Computed values

- 9R-BaRuO3 (R-3m): HSEsol E_form -1.95 eV atom⁻¹
- monoclinic FeCo₃ intermetallic (P2/m): r2SCAN (remark: metallic, and in good metals electrons carry most of the heat) bulk modulus divided by modulus of rigidity 1.85, longitudinal sound velocity 6.34 km/s, shear wave velocity 3.55 km/s, Debye-averaged speed of sound 3.96 km/s, Debye temperature 526 K, minimum lattice thermal conductivity κ_min 1.5 W m-1 K-1
- In2CS (I-42d): PBEsol lowest Γ-point phonon frequency excluding acoustic modes (imaginary reported as negative) 70.82 cm-1
- rhombohedral SnS₂ (tin sulfide) (R3̄m), antimony-on-tin substitution (Sb_Sn), Wyckoff 3a (0, 0, 0), at the chemical potential limit that most favors the defect: r2SCAN+rVV10 with HSE06 band edges ΔE_f(q = +1) with the Fermi energy at the VBM -0.95 eV, ΔE_f(q = 0) with the Fermi energy at the VBM 0.49 eV, ΔE_f(q = -1) with the Fermi energy at the VBM 2.36 eV
- tetragonal AgCu₂AsTe₄ (I4̄2m): r2SCAN cell volume per atom 28.0 Å^3/atom
- lonsdaleite Si: r2SCAN phonon cutoff frequency 513 cm-1, first moment of the normalized phonon density of states 335 cm-1, equivalent Debye temperature for the first phonon frequency moment 643 K, largest gap in the vibrational density of states (VDOS) 0 cm-1, ZPE 62.4 meV atom⁻¹, specific heat at constant volume at 298 K 0.703 J/(g K); vs experiment: Si (Fd-3m): Debye temperature = 645 K (single crystal, 280 K)
- tetragonal MgAg₆Sn₂ intermetallic (P4₂/mnm): r2SCAN shortest Ag–Sn bond length 2.93 Å, shortest Mg–Ag bond length 2.98 Å
- tetragonal CuGa₂AsTe₂ (I4̄m2), gallium-on-copper antisite (Ga_Cu), optimal growth conditions for forming the defect: r2SCAN+rVV10 with HSE06 band edges (remark: further charges may be stable) energy of defect formation with the Fermi level at the gap centre 1.31 eV
- rhombohedral Ba₂Ni₂Ge (barium nickel germanide) (R3̄m): r2SCAN+rVV10 slope of ln(magnetic moment) vs. ln(volume) -0.92, bulk modulus −V(∂P/∂V) 25.5 GPa
- cubic EuGaF₆ (europium gallium fluoride) (Fm3̄m): r2SCAN electron DOS mass m_de 6.4 m₀, effective conduction band density of states (300 K) 4e+20 per cm³, energy separation to the opposite-spin conduction band minimum 3.75 eV, hole mass 17 m₀, hole density-of-states effective mass 15 m₀, effective valence band density of states (300 K) 1.4e+21 per cm³
- tetragonal V₂MnB₂ (vanadium manganese boride) (P4/mbm): r2SCAN CIE 1976 lightness 79, CIELAB a* 1, b* coordinate in CIELAB colour space 0.00, chroma C* 1
- TiRh2Cd (P4/mmm): r2SCAN unscreened free-carrier plasma energy ħω_p 2.33 eV, lowest of the three principal unscreened plasma energies 1.42 eV, energy of the lowest plasmon mode 12.21 eV, solar absorptance α_s (opaque) 44 %, T_lum (film thickness 10 nm) 23 %, width of the energy range where the principal components of Re ε differ in sign 0.00 eV
- trigonal HgMg₅S₃Se₃ (P3m1): BEEF-vdW E_form -1.15 eV atom⁻¹
- monoclinic Cu₂Ga₂TeSe₃ (C2): AMSET without the carriers' screening of phonons (r2SCAN's bands fitted to HSE06's, with spin-orbit coupling) AMSET-calculated hole mobility μ_h at 600 K 40 cm2/V·s, peak thermoelectric power factor (PF) for holes calculated with AMSET at 600 K 22.5 μW/(cm K²), AMSET thermopower at 600 K for 10¹⁹ cm⁻³ hole doping 398 μV/K, peak p-type ZT at 600 K with an assumed lattice thermal conductivity 0.75, hole mobility μ_h at 600 K along the second-highest-mobility axis (AMSET) 39 cm2/V·s, polar optical phonon scattering rate of holes in the pure crystal at 600 K 58.8 per ps
- CsTh2(PO4)3 (C2/c), (20-1) surface, ending in O over O and O: r2SCAN occupied surface-state level above the bulk VBM 0.29 eV, mean in-plane tensile surface stress 0.8 N/m
- tetragonal KMn₅Ge₃ (potassium manganese germanide) (P4/nmm): r2SCAN bulk modulus K 27 GPa
- monoclinic BaSrGeS₄ (P2₁/m), -2.4% axial strain along [100] at fixed cross-section: HSE06 average nearest-neighbor distance ⟨d_NN⟩ 2.442 Å, minimum distance from S to its nearest neighbors 2.192 Å, distance from sulfur to the furthest atom in its first coordination sphere 2.201 Å
- monoclinic SrCa(CO₃)₂ (C2/c): r2SCAN cell volume per atom 12.5 Å^3/atom; vs experiment: SrCa(CO3)2 (Pmc21): volume = 12.24 Å³/atom (diffraction)
- tetragonal Pd₂InO₄ (palladium indium oxide) (I4₁/a): HSE06 calculated band gap including spin-orbit coupling 0.00 eV
- tetragonal CaMnZnP (calcium manganese zinc phosphide) (P4/nmm): r2SCAN bulk modulus K 50 GPa
- Nb2Co3Si (P63/mmc): r2SCAN N(E_F) 0.97 per eV per atom
- YPt2Al9 (I41/amd): r2SCAN density of states at the Fermi level with spin-orbit coupling 0.37 per eV per atom, E_coh with spin-orbit coupling 4.45 eV atom⁻¹
- trigonal FrNaPbF₆ (francium sodium lead fluoride) (P312): r2SCAN principal EFG component V_zz at the Fr site -13.3 ×10²¹ V/m², electric field gradient asymmetry η at the francium nucleus 0.00, principal EFG component V_zz at the Na site 0.38 ×10²¹ V/m², electric field gradient asymmetry η at the sodium nucleus 0.00, magnitude of the Na quadrupole coupling constant 0.957 MHz, highest nuclear quadrupole resonance frequency of sodium 0.478 MHz
- triclinic Sr₁₂Mn₆O₂₃ (strontium manganese oxide) (P1̄): r2SCAN+U cell volume per atom 13.3 Å^3/atom
- tetragonal Sr₃GeO₅ (P4/ncc), strontium self-interstitial (Srᵢ): r2SCAN with HSE06 band edges (remark: further charges may be stable) luminescence band width at room temperature for capture of a hole by the defect with charge 0 0.71 eV
- orthorhombic YAgSSe (Cmm2): MACE-MPA-0 (machine-learned potential) cell volume per atom 23.4 Å^3/atom
- trigonal SbB₂O₄F (P3₂), hole carriers: HSE06 + SOC 900 K Seebeck coefficient when doped to 1e+18 carriers per cubic centimeter 792 μV/K, 900 K Seebeck coefficient when doped to 1e+19 carriers per cubic centimeter 594 μV/K, 900 K Seebeck coefficient when doped to 1e+20 carriers per cubic centimeter 396 μV/K, 900 K Seebeck coefficient when doped to 1e+21 carriers per cubic centimeter 201 μV/K
- kosmochlor (NaCrSi₂O₆), T/K = 600: r2SCAN+U κ_L 4.7 W m-1 K-1, lattice thermal conductivity κ_pure of isotopically pure material 4.7 W m-1 K-1, κ_L at 100 nm grain size 3.9 W m-1 K-1, lattice component of thermal diffusivity 1.4 mm²/s, constant-volume heat capacity 3.43 MJ/(m³ K), anharmonic phonon line width in % of frequency (heat-capacity-weighted average) 2.8
- tetragonal Ca₃Al₂O₆ (calcium aluminum oxide) (I4/mmm), oxygen vacancy (V_O), 8g site at (0, 0.5, 0.08): DD-RSH-CAM trap level E_t − E_v (1−/2−) 5.38 eV, trap depth E_c − E_t (1−/2−) 0.50 eV
- hexagonal YScZn₄ intermetallic (P6/mmm): r2SCAN reflectance dip wavelength 390 nm, reflectivity at the dip wavelength 31 %
- tetragonal CuIn₈ intermetallic (I4/mmm): r2SCAN mean Bader effective charge Q_B of Cu -0.18 e, mean Bader effective charge Q_B of In 0.02 e
- tetragonal MgInAlSe₄ (magnesium indium aluminum selenide) (I4̄), T/K = 300: r2SCAN+rVV10 upper cut-off frequency enclosing 50% of the integrated spectral thermal conductivity κ(ω) for 100 nm grains 42 cm-1, upper cut-off frequency enclosing 90% of the integrated spectral thermal conductivity κ(ω) for 100 nm grains 92 cm-1